Computed values

Formula, Symmetry, Method, Remark, V/N [A^3/atom], experiment
NbGa2Al, I-4m2, DFT-r2SCAN, -, 15.7, -
plutonium (Pu), Fm-3m, DFT-PBEsol, not the ground state, 20.8, Pu (P21/m): volume 20.03 Å³/atom (diffraction)